formula; symmetry; case; lab value; functional; remark; result
BaCuSeF; No. 129; electrons; -; r²SCAN with spin–orbit coupling; -; "(PF/τ)_max (300 K) 3.5 ×10¹⁰ W/(m K² s); (PF/τ)_max (600 K) 10 ×10¹⁰ W/(m K² s); (PF/τ)_max (900 K) 23 ×10¹⁰ W/(m K² s)"
Zr5Sb3O; No. 193; -; -; r²SCAN; -; "C11 213 GPa; C12 110 GPa; C13 85.9 GPa; C33 202 GPa; C44 57.2 GPa"
NbNi2Rh; P4/mmm; -; -; r²SCAN; -; bulk modulus B0 242 GPa
a-(Ga2O3)0.351(GeO2)0.378(WO3)0.27; -; -; -; r²SCAN+rVV10; "a learned potential made the glass; the cells have voids"; specific mass 4.88 g/cm3
Ge(110) covered by PbZrO3(100), fit 4; -; -; -; r²SCAN+rVV10; -; "W_sep 0.806 J m-2; d_min (film–substrate) 1.90 Å; dipole-induced potential shift at the interface -0.854 eV"
Lu2O3; No. 62; -; -; r²SCAN+U ΔSCF, scaled to measurement; in a strongly distorted host; estimated lowest 4f→5d absorption energy of Ce³⁺ 2.50 eV
Ba2(CN2)Cl2; No. 12; -; -; r²SCAN+rVV10; -; "√⟨u²⟩ per Cartesian component for Ba at 0 K 0.042 Å; √⟨u²⟩ per Cartesian component for C at 0 K 0.061 Å; √⟨u²⟩ per Cartesian component for N at 0 K 0.068 Å; √⟨u²⟩ per Cartesian component for Cl at 0 K 0.063 Å"
HfNb3AuIn; No. 1; -; -; r²SCAN; -; density of states N(E) averaged over approximately EF ± 0.4 eV 0.737 states/eV per atom
TiCr2Mn3; P4/mmm; -; -; r²SCAN; -; "Im ε_inter at ħω = 0.5 eV 30; Im ε_inter at ħω = 0.75 eV 23; Im ε_inter at ħω = 1 eV 17; Im ε_inter at ħω = 1.25 eV 19; Im ε_inter at ħω = 1.5 eV 18; Im ε_inter at ħω = 2 eV 12"
SrZr4(AsO4)6; No. 148; substitutional Mo impurity at the As site; -; r²SCAN with HSE06 band edges; further charges may be stable; "zero-phonon line (ZPL) for hole capture at q = -1 3.68 eV; lattice relaxation energy for hole capture by the -1 charge state 2.04 eV; ⟨ħω⟩ (h⁺ capture, initial q = -1) 50 meV; classical activation energy for non-radiative capture of a hole by the defect with charge -1 0.33 eV; peak emission energy Eem for hole capture at charge -1 (if radiative) 1.64 eV; luminescence band width at 300 K for capture of a hole by the defect with charge -1 0.87 eV"
Cu3InTiTe4; No. 11; Te vacancy defect, Wyck. 2e, frac. coords [0.53, 0.25, 0.53]; -; r²SCAN+rVV10 with HSE06 band edges; By its imaginary polar vibration the perfect crystal would distort at 0 K, and these numbers are for the undistorted form; "transition level ε(+1/0) measured from the VBM 0.82 eV; transition level ε(+1/0) measured down from the CBM 0.13 eV"
Ir3CoSi2; No. 26; -; -; GGA-PBEsol; -; average volume per atom 12.7 Å³ per atom
La2Au2Zn; No. 12; -; -; r²SCAN; -; "mean atoms-in-molecules (AIM) basin volume for La 23.9 Å^3; mean atoms-in-molecules (AIM) basin volume for Au 29.7 Å^3; mean atoms-in-molecules (AIM) basin volume for Zn 17.6 Å^3"
SrPbSSe; No. 160; at the lattice parameters of BaPbSSe; -; HSE06; -; calculated lowest direct bandgap 2.299 eV
2H-NbSe2; No. 194; -; plasma energy = 2.71 eV (in the basal plane, from the integrated optical conductivity, on a single crystal); r²SCAN, from the optical spectrum; -; intraband plasma frequency 2.69 eV
Sc3Fe7Al2; R-3m; -; -; r²SCAN with spin–orbit coupling; -; Al orbital magnetic moment (spin quantization axis along c) 0.001 μ_B